When AgBr5 (space group P21/m, no. 11) is calculated with r2SCAN+rVV10, the volume is 34.2 Å³ per atom. When CaCd2P2(0001) [P-3m1] contacted by Ca(111) [Fm-3m] is calculated with r2SCAN+rVV10 with HSE06 band edges (remark: this method failed a lab check: a barrier's change between two metals on one substrate), the electron barrier is 1.15 eV and the hole barrier is 0.47 eV. We ran the study of adsorption in HSE06+D4 (starting from r2SCAN's structures) on the (102) surface of Cu2S (space group P43212, no. 96) (remark: at this coverage) and found that its adsorption energy of H by HSE06+D4 is 1.06 eV. We ran r2SCAN on Y2AuIn (space group Amm2, no. 38) and found that its unscreened plasma energy of free electrons is 3.46 eV, its least unscreened plasma energy over polarisations is 2.03 eV, its lowest plasmon is 12.25 eV, its plasmonic quality −ε1/ε2 at 633 nm is 0.41, its sunlight absorbed by an opaque piece is 44 % and its daylight through a 10 nm film is 38 %. We ran r2SCAN + SOC on electrons in Ga3AsSe3 (space group Cm, no. 8) (remark: The undoped crystal's own electrons and holes change the coefficient by 10 μV/K or more up to 10¹⁸ per cm³ at 900 K, and the second set's often at heavier doping and lower temperature too. Those values hang on the gap, and on giving electrons and holes the same relaxation time. r2SCAN usually makes a gap too narrow. HSE06 gives these bands a gap of 1.31 eV) and found that its highest power factor over relaxation time (with a coefficient of at least 100 microvolt per K, 300 K) is 1.5 ×10¹⁰ W/(m K² s) and its highest power factor over relaxation time (with a coefficient of at least 100 microvolt per K, 600 K) is 14 ×10¹⁰ W/(m K² s). We ran r2SCAN+U on Co3V(PO4)4 (space group Pm, no. 6) and found that its volume is 11.2 Å³ per atom. When HfTeSe (space group P21/m) is calculated with r2SCAN+rVV10, the absorption of a small sphere in water (400 to 700 nm) is 19 μm²/μm³ and the absorption of a small sphere in water (700 to 1350 nm) is 1.6 μm²/μm³. When AlB2-type TaB2 (space group P6/mmm, no. 191) (300 K) is calculated with r2SCAN (remark: metallic, and in good metals electrons carry most of the heat; the lattice part leaves out scattering by electrons, so may be too high), the electronic thermal conductivity by Wiedemann Franz at 300 K is 62 W/(m K), the lattice thermal conductivity (a) is 56 W/(m K), the lattice thermal conductivity (b) is 56 W/(m K) and the lattice thermal conductivity (c) is 39 W/(m K). In the lab, it shows a thermal conductivity of 10.9 W/(m K) (AlB2 type) and a thermal conductivity of 10.89 W/(m K) (hexagonal, 293 K). When Au4S (space group P-43m, no. 215) (NSP calculation) is calculated with r2SCAN+rVV10, the volume is 19.8 Å³ per atom. When C10H20N6NiO8S2 (space group P-1, no. 2) is calculated with r2SCAN+rVV10, the mean Bader basin volume (Ni) is 15.5 Å³, the mean Bader basin volume (C) is 6.6 Å³, the mean Bader basin volume (O) is 15.9 Å³, the mean Bader basin volume (N) is 13.2 Å³, the mean Bader basin volume (H) is 3.7 Å³ and the mean Bader basin volume (S) is 25.5 Å³. When La2(CN2)3 (space group R-3c, no. 167) is calculated with r2SCAN, the field gradient Vzz (La) is 2.40 ×10²¹ V/m², the field gradient's asymmetry (La) is 0.00, the quadrupole coupling size (La) is 12.0 MHz, the highest NQR line (La) is 2.56 MHz, the field gradient Vzz (C) is -4.07 ×10²¹ V/m² and the field gradient's asymmetry (C) is 0.07. We ran HSE06 + SOC on electrons in Ba2H3Br (space group P-3m1) and found that its highest power factor over relaxation time (300 K) is 14 ×10¹⁰ W/(m K² s), its highest power factor over relaxation time (600 K) is 45 ×10¹⁰ W/(m K² s) and its highest power factor over relaxation time (900 K) is 83 ×10¹⁰ W/(m K² s). We ran r2SCAN on TiVMoIr (space group F-43m) and found that its plasma frequency is 2.88 eV, its rms Fermi velocity is 4.22 ×10⁵ m/s and its resistivity times mean free path is 26.9 ×10⁻¹⁶ Ω m². We ran r2SCAN+rVV10 on Sr4As2N (space group I4/mmm) and found that its field gradient Vzz (As) is -2.49 ×10²¹ V/m², its field gradient's asymmetry (As) is 0.00, its quadrupole coupling size (As) is 18.7 MHz, its highest NQR line (As) is 9.36 MHz, its field gradient Vzz (N) is -0.19 ×10²¹ V/m² and its field gradient's asymmetry (N) is 0.00. We ran r2SCAN on SrLaCuSi3 (space group Cmmm, no. 65) and found that its formation energy is -0.66 eV per atom. We ran HSE06 on Ge vacancy in Sr3GeO (space group Pnma) (remark: further charges may be stable) and found that its transition level above valence band (+2/+1) is 0.71 eV, its transition level below conduction band (+2/+1) is 0.02 eV, its transition level above valence band (+1/0) is 0.73 eV and its transition level below conduction band (+1/0) is 0.00 eV. We ran PBEsol on the (10-10) surface of Sc3RhCu2 (space group P-3m1, no. 164) (slab thickness = 7.8 Å) and found that its surface energy is 1.71 J/m². When ZrPd5Au6 (space group Immm, no. 71) is calculated with r2SCAN, the permittivity at 633 nm (ε1) is -5.3 and the permittivity at 633 nm (ε2) is 22. We ran optB86b-vdW on Nb3WSe8 (space group Pm, no. 6) and found that its formation energy is -0.79 eV per atom. We ran r2SCAN on Pd2Ag5Au2 (space group P-1, no. 2) and found that its resistivity times mean free path along worst axis is 14.3 ×10⁻¹⁶ Ω m². We ran PBEsol on Mo substituting for Ti in Heusler TiPd2Al (space group Fm-3m) (1 in 8) and found that its density of states within about 0.4 eV of the Fermi level is 0.770 states/eV per atom. We ran r2SCAN on FeCoPtAu5 (space group Pmm2, no. 25) and found that its magnetic moment is 0.67 μB per atom. We ran r2SCAN on Au5Zn3 (space group P4/mmm, no. 123) and found that its mean Bader charge (Au) is -0.40 e and its mean Bader charge (Zn) is 0.67 e. When GdThAu2 (space group Pmn21, no. 31) is calculated with r2SCAN, the sizes of spin moments (with spin-orbit coupling, Gd) is 7.11 μB. We ran PBEsol on PdCu (space group P-6m2, no. 187) and found that its volume is 13.1 Å³ per atom. When PdCu (Pm-3m) is measured, the volume is 13.34 Å³/atom (diffraction). We ran r2SCAN on PdAu15 (space group P-6m2, no. 187) and found that its states at the Fermi level per eV per atom of its element (Pd 4d) is 0.35 and its states at the Fermi level per eV per atom of its element (Au 5d) is 0.11. We ran SOGGA on the neutral Y vacancy (VY) (site 2 of 3) in Y4As3Te (space group Pmmm, no. 47) (32 atoms/cell) and found that its density of states within about 0.4 eV of the Fermi level is 0.199 states/eV per atom. When CaMgAg (space group I4mm) is calculated with PET-OMat-S (machine-learned potential), the lowest optical phonon at the zone centre (negative if imaginary) is 114.8 cm⁻¹. We ran PBEsol on Mn2Fe3Al (space group P4/mmm, no. 123) (using the Ti2Fe3Al cell parameters) and found that its density of states within about 0.2 eV of the Fermi level is 1.008 states/eV per atom, its spin polarisation near the Fermi level is 64.06 % and its largest spin moment on one atom is 2.087 μB. When C12H16CdK2N12O16 (space group C2/m) is calculated with r2SCAN+rVV10, the bulk over shear modulus is 3.37, the longitudinal sound speed is 4.44 km/s, the transverse sound speed is 2.05 km/s, the mean sound speed is 2.30 km/s, the Debye temperature is 322 K and the minimum lattice thermal conductivity is 1.0 W/(m K). We ran r2SCAN+U on CdNpMoO6 (space group P42nm, no. 102) and found that its mean Bader charge (Cd) is 1.40 e, its mean Bader charge (Np) is 2.83 e, its mean Bader charge (Mo) is 2.45 e and its mean Bader charge (O) is -1.11 e. When Y5Sc (space group Cm, no. 8) is calculated with r2SCAN, the resistivity times mean free path along worst axis is 29.7 ×10⁻¹⁶ Ω m² and the spin polarisation of current is 15 %.